First-principles data

[DFT (r2SCAN)] AgPtTeO6 (#15) (remark: without LO-TO splitting): highest Γ-point phonon frequency = 658 cm⁻¹
[PET-OMat-S (machine-learned potential)] BaMo2O5 (#12) (remark: without LO-TO splitting): highest Γ-point phonon frequency = 698 cm⁻¹
[DFT-PBEsol] Sr2Sn (#225) (remark: without LO-TO splitting): highest Γ-point phonon frequency = 112 cm⁻¹
[EAM (force field)] CoPdNi2 (#160) (remark: without LO-TO splitting): highest Γ-point phonon frequency = 292 cm⁻¹
[DFT (r2SCAN)] magnesium telluride (#216), +6.75% shear strain between [001] and [110] (remark: without LO-TO splitting): highest Γ-point phonon frequency = 239 cm⁻¹ [experiment: unstrained MgTe (phase not stated): zone-centre TO phonon = 235 cm⁻¹ (300 K, Raman spectroscopy)]
[DFT-PBEsol] Al3BN2P2 (P-4m2), +1.6% biaxial strain in the (001) plane (remark: without LO-TO splitting): highest Γ-point phonon frequency = 700 cm⁻¹
[PET-OMat-S (machine-learned potential)] CuGa3Bi2Se2 (#115) (remark: without LO-TO splitting): highest Γ-point phonon frequency = 202 cm⁻¹
[DFT (r2SCAN)] Na2YSbTe4 (#10), on the lattice of Na2LaSbTe4 (remark: without LO-TO splitting): highest Γ-point phonon frequency = 171 cm⁻¹
[PBEsol+U] In2MnHgF6 (#225) (remark: doubtful; without LO-TO splitting): highest Γ-point phonon frequency = 460 cm⁻¹
[DFT-PBEsol] Ta2W3CN4 (#156) (remark: without LO-TO splitting): highest Γ-point phonon frequency = 686 cm⁻¹
[SevenNet-l3i5 (machine-learned potential)] Na2CdBr4 (#65) (remark: without LO-TO splitting): highest Γ-point phonon frequency = 167 cm⁻¹
[rVV10] Zr2TaSe4Te2 (#156) (remark: without LO-TO splitting): highest Γ-point phonon frequency = 252 cm⁻¹
[PET-OMat-S (machine-learned potential)] Ga3PBiSb (P3m1) (remark: without LO-TO splitting): highest Γ-point phonon frequency = 314 cm⁻¹
[DFT (r2SCAN)] Ta2Ni3S8 (Pbam) (remark: without LO-TO splitting): highest Γ-point phonon frequency = 416 cm⁻¹
[DFT (r2SCAN)] BiMg2ScO6 (#146) (remark: without LO-TO splitting): highest Γ-point phonon frequency = 645 cm⁻¹
[DFT (r2SCAN)] lithium hexafluorobismuthate (#148) (remark: without LO-TO splitting): highest Γ-point phonon frequency = 562 cm⁻¹
[DFT (r2SCAN)] Mn(H2PO2)2 (#148) (remark: without LO-TO splitting): highest Γ-point phonon frequency = 2440 cm⁻¹
[r2SCAN+rVV10] BaAu2GeSe4 (#23) (remark: without LO-TO splitting): highest Γ-point phonon frequency = 272 cm⁻¹
[DFT (r2SCAN)] infinite-layer SrCuO2, +4.5% shear strain between [110] and [001] (remark: without LO-TO splitting): highest Γ-point phonon frequency = 515 cm⁻¹ [experiment: unstrained SrCuO2 (Cmcm): highest zone-centre phonon = 580 cm⁻¹ (single crystal, polarized far-infrared reflectivity fit)]
[r2SCAN+rVV10] SnBi4Se7 (P-3m1), on the lattice of SnBi4S7 (remark: without LO-TO splitting): highest Γ-point phonon frequency = 199 cm⁻¹
[optPBE-vdW] KCdSbCl6 (#149), -1% biaxial strain in the (0001) plane (remark: without LO-TO splitting): highest Γ-point phonon frequency = 242 cm⁻¹
[DFT (r2SCAN)] L12 Pt3Sn, -2% biaxial strain in the (001) plane (remark: without LO-TO splitting): highest Γ-point phonon frequency = 183 cm⁻¹
[PET-OMat-S (machine-learned potential)] Fe3NiN4 (#215) (remark: without LO-TO splitting): highest Γ-point phonon frequency = 623 cm⁻¹
[DFT-PBEsol] MgPb2Ge2S5 (#160), on the lattice of MgPb2Sn2S5 (remark: without LO-TO splitting): highest Γ-point phonon frequency = 268 cm⁻¹
[r2SCAN+U] TiV7O12 (#1) (remark: without LO-TO splitting): highest Γ-point phonon frequency = 657 cm⁻¹
[hybrid DFT (HSE06)] La2Pt2Al (#71) (remark: without LO-TO splitting): highest Γ-point phonon frequency = 271 cm⁻¹
[DFT (r2SCAN)] barium pentatitanate (#14) (remark: without LO-TO splitting): highest Γ-point phonon frequency = 840 cm⁻¹
[hybrid DFT (HSE06)] ThCdNAs (#166) (remark: without LO-TO splitting): highest Γ-point phonon frequency = 552 cm⁻¹
[hybrid DFT (HSE06)] FeZn5 (R32) (remark: not the ground state; without LO-TO splitting): highest Γ-point phonon frequency = 204 cm⁻¹
[r2SCAN+D3(BJ)-ATM] Sc2AlF9 (P-3m1), -0.8% biaxial strain in the (0001) plane (remark: without LO-TO splitting): highest Γ-point phonon frequency = 712 cm⁻¹
[DFT-PBEsol] Nb4W (I4/m), -0.75% biaxial strain in the (001) plane (remark: without LO-TO splitting): highest Γ-point phonon frequency = 230 cm⁻¹
[MACE-MPA-0 (machine-learned potential)] Cd5ZnS3Te3 (#8) (remark: without LO-TO splitting): highest Γ-point phonon frequency = 254 cm⁻¹